Simulation summary

When KAgI₂ (potassium diiodoargentate) (Cmc2₁, No. 36) is calculated with r2SCAN+rVV10, the energy of formation is -0.97 eV/atom.
We ran PBE on HfTaCN (P4/mmm) and found that its energy of formation is -1.07 eV/atom.
We ran r2SCANh on NbO₆ScSr₂ (Fm-3m, No. 225) and found that its energy of formation is -3.42 eV/atom.
When Hf₃N₄Zr (P-6m2, No. 187) is calculated with r²SCAN, the energy of formation is -1.88 eV/atom.
When Au₂BaO₂₈S₈ (C2, No. 5) is calculated with r2SCAN+rVV10, the energy of formation is -1.28 eV/atom.
We ran r2SCAN+rVV10 on HfLuNbO₆ (P-1, No. 2) and found that its energy of formation is -3.54 eV/atom.
We ran r2SCAN+rVV10 on La3LuSe6 (Pnnm) and found that its energy of formation is -2.31 eV/atom.
We ran r²SCAN on LuO(OH) (Pmn21) and found that its energy of formation is -2.81 eV/atom.
When CuKTe (P-6m2, No. 187) is calculated with r²SCAN, the energy of formation is -0.70 eV/atom.
We ran r²SCAN on Fe3Ni3H2 (Cmmm) and found that its energy of formation is -0.02 eV/atom.
We ran r²SCAN on Nb2Ni3CdSn3 (C222) and found that its energy of formation is -0.25 eV/atom.
When LuF₃ (lutetium trifluoride) (R-3c, No. 167) is calculated with r2SCAN+U+rVV10, the energy of formation is -4.30 eV/atom. In experiments on LuF3 (orthorhombic, Pnma), the formation enthalpy is -1701 kJ/mol.
When BiHgNi₃S₂ (R-3m, No. 166) is calculated with PBEsol, the energy of formation is -0.33 eV/atom.
We ran PBEsol on NbRb₃Te₄ (I-42m, No. 121) and found that its energy of formation is -0.60 eV/atom.
We ran r²SCAN on Ir₂Si₂Zr (P4/nmm, No. 129) and found that its energy of formation is -1.01 eV/atom.
We ran r2SCAN+rVV10 on CdSb₂Sn (P-4m2, No. 115) and found that its energy of formation is -0.04 eV/atom.
When O₆SnTi₂ (C2, No. 5) is calculated with SevenNet-0 (machine-learned potential), the energy of formation is -2.49 eV/atom.
We ran r2SCAN+rVV10 on As₄HfW (Cm, No. 8) and found that its energy of formation is -0.49 eV/atom.
We ran r²SCAN on AsBePSr (P2₁/m, No. 11) and found that its energy of formation is -0.84 eV/atom.
When VTa3N4 (P-6m2) is calculated with PBEsol, the energy of formation is -1.30 eV/atom.
We ran r²SCAN on zinc-blende CdS (F-43m) and found that its energy of formation is -0.81 eV/atom. When CdS (F-43m) is measured, the formation enthalpy is -147.6 kJ/mol, or -0.7651 eV/atom (powder, 298 K, oxide melt drop solution calorimetry).
We ran r²SCAN on CaAlSi (P63/mmc) and found that its energy of formation is -0.45 eV/atom.
When Heusler Co₂SnTi is calculated with PBEsol, the energy of formation is -0.43 eV/atom. Experimentally, it has a formation enthalpy of -154 kJ/mol (powder, 298 K, high-temperature direct synthesis calorimetry).
We ran r2SCAN+rVV10 on Ba₂KNPo (P4/mmm, No. 123) and found that its energy of formation is -0.94 eV/atom.